BiBaCs (P6̄2m)
functional: r2SCAN+rVV10
bulk modulus: 18 GPa

Li2ZnGe (F-43m)
functional: PET-OMAD-S (machine-learned potential)
bulk modulus: 51 GPa

IrRu (P4/mmm)
functional: DFT-PBE
bulk modulus: 333 GPa

manganese(III) sulfate (P1̄)
functional: r2SCAN+U
bulk modulus: 51 GPa

In₂IrSr (Cmcm)
functional: DFT-r2SCAN
bulk modulus: 61 GPa

Al₃PAs₂ (I4̄m2)
functional: DFT-PBEsol
bulk modulus: 77 GPa

Al₂Pd₅Pr (I4/mmm)
functional: DFT-r2SCAN
bulk modulus: 137 GPa

RuWO₄ (Cmmm)
functional: DFT-PBEsol
bulk modulus: 280 GPa

rock-salt strontium sulfide, external pressure of 8 GPa
functional: DFT-PBEsol
bulk modulus: 86 GPa
measured: SrS (Fm-3m) at ambient pressure: bulk modulus = 58 GPa

Ti₂HfC₃ (P3̄m1)
functional: SevenNet-0 (machine-learned potential)
bulk modulus: 253 GPa

Zn₃V (Pm3̄m), external pressure of 4 GPa
functional: DFT-PBEsol
bulk modulus: 154 GPa

PtLi (P6̄m2)
functional: PET-OMAD-S (machine-learned potential)
bulk modulus: 129 GPa

Zn₂SSe (P3m1), -1% isotropic strain within the (0001) plane
functional: DFT-PBEsol
bulk modulus: 76 GPa

willemite-II silicon nitride
functional: DFT-PBEsol
bulk modulus: 261 GPa
measured: Si3N4 (P63/m): bulk modulus = 270 GPa (equation of state)

PdPtGeSi (Pm)
functional: MACE-MPA-0 (machine-learned potential)
bulk modulus: 149 GPa

VTi₂B₆ (R3̄m)
functional: PET-OMAD-S (machine-learned potential)
bulk modulus: 249 GPa

V₂SrBaO₆ (P4/mmm)
functional: DFT-r2SCAN
bulk modulus: 191 GPa

TlAlTi2O6 (C2/m)
functional: r2SCAN+rVV10
bulk modulus: 78 GPa

perovskite cesium calcium fluoride
functional: DFT-PBE
bulk modulus: 47 GPa
measured: bulk modulus = 50.9 GPa (from measured elastic constants)

PtRuZrSi₂ (I4̄m2)
functional: SevenNet-0 (machine-learned potential)
bulk modulus: 185 GPa

AlRu₆SrAs₃ (P6̄m2)
functional: DFT-PBE
bulk modulus: 174 GPa

tetra-auricupride (CuAu), external pressure of 9 GPa
functional: PET-OMAD-S (machine-learned potential)
bulk modulus: 204 GPa
measured: CuAu (alloy, Fm-3m) at ambient pressure: bulk modulus = 163 GPa ((C11+2C12)/3 from measured elastic constants)

Fe₂LuB₆ (Immm)
functional: DFT-r2SCAN
bulk modulus: 216 GPa

double perovskite AgCs₂AsBr₆
functional: WC
bulk modulus: 30 GPa